First-principles data

Crystal  Symmetry  System  Theory  Atomic volume [Å³/atom]  experimental value
NiCu₂Rb₂Cl₆  P-1  -  r2SCAN+U+rVV10  24  -
ScAgSrTe₃  C2/m  -  r2SCAN+rVV10  30  -
Ni7IrZn4  P-1  -  r2SCAN  12  -
GaKTe₂  Cc  -  r2SCAN+rVV10  35  -
Au₅Pt₃  Cmmm  -  PBEsol  16  -
ZrCaSiGeO₇  P1  -2.4% biaxial strain in the (001) plane  SG4  13  -
Cs2HgBr3Cl  Cm  -  HSE06  40  -
Be₂MgN₂  P-4m2  -  r2SCAN  9  Be2MgN2 (P-3m1): volume = 7.70 Å³/atom (diffraction)
Ag₂Ir₂Ca₃SrN₂  Fmmm  -  PBEsol  19  -
Cr₂Ta  Fd-3m  +2.25% biaxial strain in the (111) plane  r2SCAN+SOC  14  unstrained Cr2Ta (P63/mmc): volume = 14.11 Å³/atom (diffraction)
L10 PtMn  -  -  r2SCAN  15  volume = 13.79 Å³/atom (diffraction)
PtMgSrGe₂  I-4m2  +1.5% biaxial strain in the (001) plane  HSE06  21  -
PdRh₃Si₂  Pmc2₁  -  r2SCAN  13  -
TbO₂H₂Cl  P2₁/m  -  r2SCAN  12  volume = 11.88 Å³/atom (140 K, diffraction)
TiNaS₂  P-3m1  at 5 GPa  AM05  17  TiNaS2 (R-3m) at ambient pressure: volume = 17.87 Å³/atom (diffraction)
Rb₂FrSbTe₄  I-42m  -  r2SCAN  46  -
GeO₂  Pna2₁  -  r2SCAN  15  GeO2 (P42/mnm): volume = 9.26 Å³/atom (diffraction)
SnPtTm  P-62m  -  r2SCAN  21  -
AgY₂Cd  P4/mmm  +1.2% biaxial strain in the (001) plane  HSE06  26  -
BeCdSSe  P3m1  -  MACE-MPA-0 (machine-learned potential)  22  -
YIr3AlB  P63/mmc  -  PBEsol  15  -
D019 MoCo3  P63/mmc  -1% uniaxial strain along [1-100]  PBEsol  11  unstrained MoCo3 (P63/mmc): volume = 11.69 Å³/atom (diffraction)
Ti2S3  Cmc21  -  r2SCAN+rVV10  17  -
GaPdMg  I4mm  -  MACE-MPA-0 (machine-learned potential)  16  -
PbZn3TeS3  Pm  -  BEEF-vdW  26  -
CoRuVSi₃  R3m  at 3 GPa  PBEsol  14  -
VCu₃S₃  P2  -  r2SCAN+rVV10  17  -
FePt9Zn2  P4/mmm  -  r2SCAN  15  -
LaPI  C2/m  -  r2SCAN+rVV10  35  -
RuY₂Si  Amm2  -  r2SCAN  22  -
Y₆CS₅  C2/m  -  r2SCAN  21  -
AlCuNiNb  P-6m2  -  PBEsol  14  -